First-principles data

Task: estimate the HSEsol result for tetragonal AlSr3O4H in I4/mcm, #140.
Answer: computed widest gap near the Fermi level 5.894 eV and computed gap between filled and empty levels 5.894 eV

Task: estimate the LDA result for nine-layer rhombohedral RuBaO3 (uniaxial [1-100] strain of +0.75%).
Answer: computed band gap 0.00 eV

Q: What does r2SCAN+rVV10 give for the 1L PtS2/TaS2 interface?
A: The unrelaxed work of separation is 0.280 J/m², the spacing is 3.242 Å, the work function of the contact is 6.132 eV and the change of vacuum level on adding the sheet is -0.176 eV.

Q: What does r2SCAN+D4 give for MgSiO3 post-perovskite in Cmcm, #63?
A: The lowest optical phonon at the zone centre (negative if imaginary) is 212.4 cm⁻¹, the mean electronic relative permittivity is 3.177 and the long-wavelength refractive index (mean over directions) is 1.782.
In experiments on MgSiO3 (Pbca), the electronic permittivity is 2.69 (along b, 60 K, polarised infrared reflectance). In experiments on MgSiO3 (clinoenstatite, P21/c), the refractive index is 1.654 (at 589 nm).

Task: estimate the PBEsol result for YZn3N3 in P63/mmc.
Answer: bulk modulus 157 GPa

Task: estimate the r2SCAN+rVV10 result for monoclinic C6H5O3PSn in Cc, #9.
Answer: hole mass (at 7° from c) 3.9 m_e and hole mass (at 7° from the normal to the bc plane) 7.0 m_e

Q: What does HSE06 give for trigonal HgSe in P3221, #154 (uniaxial [1-100] strain of -2.25%) (remark: doubtful: two programs disagree under PBEsol)?
A: The computed band gap is 2.02 eV.
When unstrained HgSe (F-43m) is measured, the band gap is 0.0 eV (zero-gap material).

Task: estimate the r2SCAN+U shifted to the HSE06 gap result for Sr3Mn2VO9 in P2/c.
Answer: computed onset above band gap 0.05 eV, onset of direct absorption at 10 per μm 1.88 eV, direct absorption at 589 nm 18 per μm and efficiency of an ideal solar cell 0.5 μm thick by direct absorption 31.4 %

Task: estimate the r2SCAN shifted to the HSE06 gap + spin-orbit coupling result for rhombohedral TaPa3Na4N8 in R-3m, #166.
Answer: computed onset above band gap 0.75 eV, onset of direct absorption at 10 per μm 3.40 eV, direct absorption at 589 nm 0.00 per μm and efficiency of an ideal solar cell 0.5 μm thick by direct absorption 3.5 %

Q: What does r2SCAN+rVV10 give for amorphous Si69Y26Al5 oxynitride with 40% N (remark: a learned potential made the glass)?
A: The density is 3.513 g/cm³, the Young's modulus is 128.058 GPa, the mean coordination of the cations is 4.653, the mean bond length is 1.937 Å and the formation energy is -2.403 eV/atom.

Q: What does r2SCAN+DMFT at 600 K with U = 6.3 eV, J = 0.76 eV and a fixed double counting give for hexagonal Fe7B3 in P63mc, #186 (u: 6.3, j: 0.76, double counting: fixed, bands: r2scan, kelvin: 600)?
A: The magnetic ions' share of the states at the poorer edge of the gap by DMFT, taken as 0 if there is no gap or a wide band sets it is 0.00 %.

Task: estimate the r2SCAN with HSE06 band edges result for a Ca vacancy (V_Ca) in orthorhombic PbCa2 in Pnma, #62 (4c position, (x, y, z) = (0.16, 0.25, 0.57), growth chemical potentials minimizing the defect's E_form) (remark: further charges may be stable).
Answer: formation energy with Fermi level in mid gap 0.68 eV